Calculated properties

Q: What does r²SCAN+rVV10 give for amorphous Si55Ca20Zr17B8 oxide (remark: a learned potential made the glass)?
A: The Cahill–Pohl κ_min at room temperature is 0.96 W/(m K), the Cahill–Pohl κ_min in the high-temperature limit is 1.1 W/(m K), the v_L is 5.30 km/s and the S-wave velocity is 2.96 km/s.

Task: estimate the r2SCAN result for intermetallic MnCo₃ [Immm, no. 71].
Answer: magnetization 2.29 T and spin polarization P at the Fermi energy -46 %
Experiment gives Co0.75Mn0.25 (alloy, Fm-3m) a saturation moment per atom of 0.5 μB (magnetisation).

Task: estimate the r2SCAN result for Ca2Rh3Sn5 [Cmc21].
Answer: Ca 3d contribution to N(E_F) in states per eV per Ca atom 0.37, Rh 4d contribution to N(E_F) in states per eV per Rh atom 0.57, Sn 5s contribution to N(E_F) in states per eV per Sn atom 0.071 and Sn 5p contribution to N(E_F) in states per eV per Sn atom 0.44

Task: estimate the HSE06 + spin-orbit coupling result for the junction between AlGaN (87.5% Al) and AlGaN (56.25% Al) on AlN(0001).
Answer: conduction band lineup (Al₀.₅₆₂₅Ga₀.₄₃₇₅N measured from Al₀.₈₇₅Ga₀.₁₂₅N) -0.487 eV, calculated band gap E_g of Al₀.₈₇₅Ga₀.₁₂₅N 5.327 eV and calculated band gap E_g of Al₀.₅₆₂₅Ga₀.₄₃₇₅N 4.539 eV

Task: estimate the rev-vdW-DF2 result for zirconium tantalum tin telluride (ZrTaSn₂Te₈) [P2/m, no. 10].
Answer: atomic volume 31 Å³ per atom

Q: What does r²SCAN+U give for Mn₂CrV₃(PO₄)₆ [P1, no. 1]?
A: The elastic constant C44 is 67.9 GPa, the elastic constant C55 is 59.6 GPa, the elastic constant C66 is 62.0 GPa, the elastic constant C14 is 0.0 GPa, the elastic constant C15 is -2.2 GPa and the elastic constant C16 is -1.8 GPa.

Q: What does r²SCAN+rVV10 give for the (11-20) surface of Ru2CoNi2Al3 [R3m] (10.2 Å film) (remark: doubtful: it includes the strain energy of another functional's geometry)?
A: The surface formation energy is 2.4 J/m2.

Q: What does SevenNet-0 (machine-learned potential) give for ordered PbCdS₁.₅Te₀.₅ [Pm, no. 6]?
A: The enthalpy of formation is -0.5 eV atom⁻¹.

Task: estimate the HSE06 result for a randomly mixed alloy of WSSe [P6₃/mmc, no. 194].
Answer: energy separation between the VBM and the lowest conduction band at the K point 1.72 eV

Task: estimate the r2SCAN result for intermetallic Ca₂CuGa₂ [C2/m, no. 12].
Answer: Ca 3d contribution to N(E_F) in states per eV per Ca atom 0.38, Cu 3d contribution to N(E_F) in states per eV per Cu atom 0.10, Ga 4s contribution to N(E_F) in states per eV per Ga atom 0.030 and Ga 4p contribution to N(E_F) in states per eV per Ga atom 0.66

Q: What does r2SCAN give for intermetallic Cu₃Ni₃Li₂ [R3̄m, no. 166] (1:1 superlattice)?
A: The density is 7.205 g/cm³, the mean nearest-neighbour (NN) spacing is 2.491 angstrom, the cell parameter a is 4.982 angstrom, the lattice parameter c is 12.24 angstrom, the average distance d_avg from Cu to the 12 nearest atoms is 2.494 angstrom and the average distance d_avg from Ni to the 12 nearest atoms is 2.494 angstrom.

Task: estimate the r²SCAN+rVV10 with HSE06 band edges result for Mg_In in silver magnesium indium selenide (AgMg₂InSe₄) [I4̄2m, no. 121] (at the defect's most favorable μ limit) (remark: further charges may be stable).
Answer: charge-state +1 formation energy (E_F at the VB maximum) 1.88 eV and charge-state -1 formation energy (E_F at the VB maximum) 1.64 eV

Q: What does HSE06 give for Li2Sr2Al(PO4)3 [P21/c]?
A: The calculated electronic band gap is 7.4 eV.

Q: What does r2SCAN give for amorphous lanthanum hafnium magnesium oxide (La₀.₃₆Hf₀.₃₄Mg₀.₃O₁.₅₂) (remark: a learned potential made the glass)?
A: The zero-frequency dielectric constant is 19.9.

Q: What does r2SCAN give for Rb2K6Au2O [P-31m]?
A: The interband imaginary permittivity ε″ at 3 eV is 0.63 and the interband imaginary permittivity ε″ at 5 eV is 1.5.

Task: estimate the r²SCAN+U result for cesium uranium iodide (CsUI₆) [R3̄, no. 148].
Answer: DOS effective mass m_d* of the conduction band 8.5 m0, effective density of states in the conduction band at room temperature 6.2e+20 cm^-3, energy separation to the next conduction band of the same spin 0.00 eV, hole effective mass m_h* 7.0 m0, density of states effective mass of holes 11 m0 and effective DOS N_v (T = 300 K) 9.1e+20 cm^-3